Computed values

Task: estimate the anisotropic Eliashberg theory in PBEsol result for L12 YAl3 (Pm-3m).
Answer: critical temperature within the anisotropic Migdal–Eliashberg formalism 0.0 K

Task: estimate the r2SCAN result for CuZnSiB3S8 (P-4, No. 81).
Answer: average volume per atom 16.5 Å³ per atom

Task: estimate the r2SCAN, from the optical spectrum result for breithauptite (NiSb) (P6_3/mmc, No. 194).
Answer: intraband plasma energy ħω_p 6.43 eV

Q: What does r2SCAN, from the optical spectrum give for LiZrPd2 (P4/mmm, No. 123)?
A: The intraband plasma energy ħω_p is 4.51 eV.

Q: What does PET-OMAD-S (machine-learned potential) give for CuSe2 (Pa-3)?
A: The average volume per atom is 18.4 Å³ per atom.
Experimentally, CuSe2 (Pnnm) has a volume of 19.43 Å³/atom (diffraction).

Q: What does PET-OMat-S (machine-learned potential) give for KLaS2 (R-3m, No. 166) (at 4.5 GPa)?
A: The orientation-averaged phonon thermal conductivity at 300 K is 6.151 W/(m·K), the lattice thermal conductivity κ_⊥ (normal to c) at 300 K is 7.002 W/(m·K), the κ_L along the c axis at 300 K is 4.449 W/(m·K) and the mean phonon thermal conductivity κ_ph at 300 K, excluding phonon-isotope scattering is 6.189 W/(m·K).

Q: What does a test of r2SCAN+U's magnetic order (no splitting calculated) give for spinel MgCr2O4?
A: The average altermagnetic splitting ⟨ΔE⟩ from HSE06 is 0.000 eV.

Task: estimate the r2SCAN+rVV10 result for NbI4Br (I4, No. 79).
Answer: magnetic moment per atom 0.00 μB per atom

Q: What does PBEsol give for PtMg (P2_13, No. 198) (remark: without LO-TO splitting)?
A: The ω_max(Γ) is 340 cm⁻¹.

Q: What does PBE give for hcp Cd (+1.6% axial strain in the [0001] direction)?
A: The ρλ figure of merit for basal-plane transport is 12.11 10⁻¹⁶ Ω m² and the c-axis resistivity–mean free path product is 12.64 10⁻¹⁶ Ω m².

Task: estimate the Stillinger-Weber (force field) result for Cd2SSe (P-4m2) (-1% uniaxial strain along [001]).
Answer: strain energy 0.629 meV atom⁻¹ and axial stress under uniaxial loading (tensile positive) -0.764 GPa

Task: estimate the PBEsol result for tetragonal HfO2 (sheared by +1.5% between the [001] and [100] axes).
Answer: average electronic part of the relative permittivity 5.132
When unstrained HfO2 (phase not stated) is measured, the electronic permittivity is 4 (from refractive index squared).

Task: estimate the r2SCAN result for scheelite-type LaAsO4.
Answer: heat of formation -2.60 eV/atom
When LaAsO4 (P21/c) is measured, the formation enthalpy is -1556.9 kJ/mol, or -2.6894 eV/atom (298 K).

Task: estimate the PBE result for BeB2O4 (P2_1/m, No. 11).
Answer: density ρ 3.07 g/cm^3 and cohesive energy 6.56 eV/atom

Q: What does LDA give for Cs2CdSe2O6 (R-3m, No. 166) (+0.75% biaxial strain parallel to (10-10))?
A: The strain along the (10-10) plane normal is -0.586 %.

Q: What does PBE give for KGaS2 (I-42d, No. 122)?
A: The density ρ is 2.73 g/cm^3, the energy above the convex hull of competing phases is 45 meV atom⁻¹ and the cohesive energy is 3.42 eV/atom.